DFT results

InZnYSe3 (Cmcm) by HSE06 => theoretical band gap 2.18 eV
RuLaCa2O6 (Pc) by HSE06 => theoretical band gap 2.83 eV
CsRuO3 (R-3m) by MN15-L => theoretical band gap 0.00 eV
Np3(SH)S5 (Cmc21) by HSE06 => theoretical band gap 0.29 eV
silver thioarsenate (P-43n) by HSE06 => theoretical band gap 1.39 eV
Ba3PtS2 (Immm) by HSE06 => theoretical band gap 2.56 eV
Rb2NbBr2I4 (I4/mmm) by rVV10 => theoretical band gap 0.00 eV
Sn15AuTe16 (R3m) by r2SCAN+rVV10 => theoretical band gap 0.00 eV
alpha-PbO2-type SnO2 (Pbcn) by HSE06 => theoretical band gap 3.13 eV; vs measured: SnO2 (Pbcn): band gap = 3.74 eV (film, optical transmission)
CO2 (P42/mnm) by sX-LDA => theoretical band gap 7.90 eV
Al2Ga2ScN5 (R3m), -1% biaxial strain in the (0001) plane by GW (G0W0@HSE06) => theoretical band gap 4.12 eV
Rb2SBr4 (I4/mmm), +3% shear strain between [100] and [001] by evGW@r2SCAN => theoretical band gap 5.12 eV
GaHgTe2 (I4/mcm) by vdW-DF-cx => theoretical band gap 0.00 eV
CuSmBaSe2S (Cmcm) by HSE06 (remark: 4f levels left out) => theoretical band gap 1.75 eV
CsRb2LuI6 (R3) by r²SCAN => theoretical band gap 4.35 eV
InBPSb (Pmmm) by HSE06 => theoretical band gap 0.00 eV
AlInMgS4 (Imma) by HSE06 => theoretical band gap 2.07 eV
CuV2F12 (P-1) by HSE06 => theoretical band gap 3.49 eV
K2Ge3Cl8 (C2/m) by HSE06 => theoretical band gap 3.90 eV
tetragonal potassium hexachlororhenate(IV) (P4/mnc) by r2SCAN+rVV10 => theoretical band gap 1.67 eV
SrSi2-type barium disilicide by GW (G0W0@HSE06) => theoretical band gap 0.44 eV; vs measured: BaSi2 (Pnma): band gap = 1.24 eV (diffuse reflectance)
ScPbTlCl6 (P-31c) by HSE06 => theoretical band gap 4.48 eV
V2MgO4 (P1) by r2SCAN+U => theoretical band gap 1.16 eV
Sn3As2Te6 (P-3) by r2SCAN+rVV10 => theoretical band gap 0.00 eV